Calculated properties

Within DFT (r2SCAN), lithium zinc selenide (Li2ZnSe2) (P2/m) is found to have a total (electronic + ionic) dielectric constant of 21.2. potassium sulfide (K2S3) (Cmc21) was studied in r²SCAN+rVV10, where its total (electronic + ionic) dielectric constant equals 6.6. Within r²SCAN+rVV10, lithium titanium fluoride (Li2TiF6) (P42/mnm) is found to have a total (electronic + ionic) dielectric constant of 8.1. SiSe2 (Ibam) was studied in PBE+D3(BJ), where its total (electronic + ionic) dielectric constant equals 7.0. AgSbP2S6 (R-3) was studied in DFT (r2SCAN), where its total (electronic + ionic) dielectric constant equals 25.7. bismuth gallium rhenium oxide (Bi2GaReO8) (Pm) was studied in DFT (r2SCAN), where its total (electronic + ionic) dielectric constant equals 18.5. GeC5 (P3m1) (+2.4% biaxial strain in the (0001) plane) was studied in DFT-PBEsol, where its total (electronic + ionic) dielectric constant equals 8.4. Within DFT (r2SCAN), RbNaMg2F6 (Cmc21) is found to have a total (electronic + ionic) dielectric constant of 11.4. Within hybrid DFT (HSE06), β-TeO2 (Pbca) is found to have a total (electronic + ionic) dielectric constant of 12.3. When TeO2 (P41212) is measured, the static permittivity is 23.4 (single crystal, 298 K). ilmenite NaSbO3 (ε_biax = +1.2% in the (0001) plane) was studied in DFT-PBE, where its total (electronic + ionic) dielectric constant equals 8.4. Within DFT (r2SCAN), Ca(SCN)2 (P-421m) is found to have a total (electronic + ionic) dielectric constant of 8.6. Rb2KLuF6 (P21/c) was studied in r²SCAN+rVV10, where its total (electronic + ionic) dielectric constant equals 7.0. Within DFT (r2SCAN), NaAu3Te2 (R-3m) is found to have a total (electronic + ionic) dielectric constant of 12.2. zirconium tin sulfide (ZrSnS4) (I-4) was studied in DFT-PBEsol, where its total (electronic + ionic) dielectric constant equals 10.4. tetragonal LaOCl (P4/nmm) was studied in DFT (r2SCAN), where its total (electronic + ionic) dielectric constant equals 15.2. When LaOCl (P4/nmm) is measured, the static permittivity is 10.8 (nanostructure, along c). Within DFT (r2SCAN), Cd(SeCN)2 (P21/c) is found to have a total (electronic + ionic) dielectric constant of 13.1.